Simulation summary

crystal  space group  case  expt.  functional  remark  result
In7AlSb8  F-43m  Mg on In's site  -  a hydrogen-like model (on r2SCAN+rVV10's band mass)  a hydrogen-like estimate  acceptor energy level E$_{A}$ measured from the top of the valence band 0.03 eV; energy separation between the deepest defect level and the nearest band edge 0.03 eV
RbCd2ScBr8  C2/m  -  -  r2SCAN+rVV10  -  electron DOS effective mass 1.7 m0; effective conduction band density of states (300 K) 5.7e+19 cm^-3; energy of the next conduction band above the lowest one 0.39 eV; hole effective mass 4.0 m0; hole density-of-states effective mass 3.9 m0; N$_{v}$ at 300 K 2e+20 cm^-3
RhRuO$_{4}$  Cmmm  -  -  r2SCAN  -  V/N 10.4 Å3/atom
Hf3Ni2Si3Ge  Cm  -  -  HSE06  -  V/N 15.2 Å3/atom
MnPSe$_{3}$  C2/m  calculated at 600 K  -  r2SCAN+rVV10  -  cutoff frequency for 50% of the phonon heat transport 35 1/cm; cutoff frequency for 90% of the phonon heat transport 74 1/cm
MoNiP  P$\bar{6}$2m  (11$\bar{2}$1) surface plane, terminated by 2 P over 2 Mo  -  r2SCAN  -  workfunction 4.55 eV
GdCo2Si2  I4/mmm  (001) surface, ending in half a plane of Gd over Si  -  r2SCAN  -  workfunction 2.69 eV
Sn$_{2}$(PO$_{4}$)$_{2}$(SO$_{4}$)  Cc  -  -  r2SCAN  -  mean atoms-in-molecules (AIM) charge on Sn 2.80 e; mean atoms-in-molecules (AIM) charge on P 3.93 e; mean atoms-in-molecules (AIM) charge on S 4.17 e; mean atoms-in-molecules (AIM) charge on O -1.47 e
K8BaTe6  I-42m  -  -  r2SCAN+rVV10  -  formation energy -1.27 eV/atom
tetragonal CuInSe$_{2}$(103)/tetragonal AgGaSe$_{2}$(103) stack, fit 2  -  -  -  r2SCAN+rVV10  not checked against measurements  band offset VBM(CuInSe$_{2}$) − VBM(AgGaSe$_{2}$) 0.49 eV; band offset CBM(CuInSe$_{2}$) − CBM(AgGaSe$_{2}$) -0.32 eV
Y$_{2}$Pt$_{2}$Al$_{3}$  C2/m  -  -  r2SCAN  -  mean atoms-in-molecules (AIM) charge on Y 1.68 e; mean atoms-in-molecules (AIM) charge on Pt -3.48 e; mean atoms-in-molecules (AIM) charge on Al 1.20 e
Ag$_{2}$CdGeTe$_{4}$  I$\bar{4}$  -  -  r2SCAN  -  lattice contribution to the c-axis thermal conductivity at 300 K from Boltzmann transport theory at the r2SCAN level 1.11 W/mK
Ge$_{3}$Sb$_{2}$SeTe$_{5}$  P1  Sn substituting for Ge (SnGe) (site 2 of 3), 1-in-9 replacement  -  rVV10  doubtful  density of states within about 0.4 eV of the Fermi energy 0.279 states/eV per atom
In$_{2}$Te$_{2}$ClBr  Cm  -  -  MS-PBEl  -  effective mass of electrons 0.37 m0
BaLaPd$_{2}$P$_{2}$  P$\bar{3}$m1  external pressure of 3 GPa  -  PET-MAD-S 1.6 (machine-learned potential)  -  lowest zone-center optical phonon frequency (negative if imaginary) 79.95 1/cm
TmCoIn$_{5}$  P4/mmm  -  -  r2SCAN  -  mean atoms-in-molecules (AIM) charge on Tm 1.39 e; mean atoms-in-molecules (AIM) charge on Co -0.49 e; mean atoms-in-molecules (AIM) charge on In -0.18 e
Be2CdGe5As2Te2  P-4m2  -  -  HSE06  -  calculated E$_{g}$^dir 0.86 eV
Fr2BePo2  Ibam  -  -  r2SCAN+rVV10  -  6p-projected electron count per Po site in the occupied bands 4.7; mean energy of the filled polonium 6p states measured from the valence band edge -1.33 eV
KBiGeS$_{4}$  P2$_{1}$/c  -  -  r2SCAN + spin-orbit coupling  -  spin splitting of the valence band 0.00 meV; spin-splitting coefficient α$_{VB}$ 0.00 eV Å; conduction-band spin splitting 0.00 meV; k-linear conduction-band spin-splitting coefficient 0.00 eV Å
LiBi2RuO6  P21/c  -  -  r2SCAN  -  electron DOS effective mass 7.0 m0; effective conduction band density of states (300 K) 4.6e+20 cm^-3; gap to the next-higher conduction band in the same spin channel 0.07 eV; hole effective mass 0.85 m0; hole density-of-states effective mass 1.0 m0; N$_{v}$ at 300 K 2.6e+19 cm^-3
boron subarsenide (B$_{6}$As)  -  Sn substituting for As (SnAs)  -  r2SCAN with HSE06 band edges  further charges may be stable  emission linewidth at 300 K for electron capture by the 0 charge state 0.32 eV
Hf3AlO  Cmcm  (010) surface  -  r2SCAN  -  r2SCAN energy change on adsorption of NH$_{3}$ without dissociation -1.23 eV
Mg2Cd4SeSTe4  C2  -  -  r2SCAN  -  formation energy -0.69 eV/atom
LiPd$_{2}$Ag$_{2}$  P6$_{3}$/mmc  -  -  PBEsol  -  total magnetic moment per atom 0.00 μB per atom
MgZn$_{3}$O$_{4}$  P$\bar{4}$3m  external pressure of 4 GPa  Mg0.25Zn0.75O (alloy, wurtzite, P63mc): band gap = 3.8 eV (film, 300 K, optical absorption)  DD-r2SCANH  -  calculated minimum direct band gap 3.965 eV
beta-Ca$_{3}$Al$_{2}$N$_{4}$  -  Al on the N site (AlN), 8f site at (0.12, 0.32, 0.02)  -  r2SCAN with HSE06 band edges  -  (+/0) charge transition level above the VBM 1.78 eV; (+/0) charge transition level below the CBM 1.97 eV; (0/-) charge transition level above the VBM 2.50 eV; (0/-) charge transition level below the CBM 1.25 eV; (-/2-) charge transition level above the VBM 3.17 eV; (-/2-) charge transition level below the CBM 0.58 eV
CsNaIrCl$_{6}$  P312  -  -  r2SCAN+rVV10  -  total magnetic moment per atom 0.00 μB per atom
AgCu3In2  P3m1  -  -  PBEsol  without LO-TO splitting  ω$_{max}$(Γ) 216 1/cm
empressite (AgTe)  -  at the r2SCAN+rVV10 geometry  band gap = 0.73 eV (orthorhombic)  G0W0@HSE06  -  calculated band gap 0.89 eV
Ga4AsP3  P-43m  (100) surface, ending in half a plane of AsP over 2 Ga, from the bulk band edges  -  HSE06  -  E$_{vac}$ − E$_{CBM}$ 3.75 eV
UPt$_{4}$Cu  F$\bar{4}$3m  -  -  HSE06  doubtful: it includes the strain energy of another functional's geometry  formation energy -0.55 eV/atom
La2Cu2Au3  C2/m  -  -  vdW-DF2  doubtful: it includes the strain energy of another functional's geometry  formation energy -0.54 eV/atom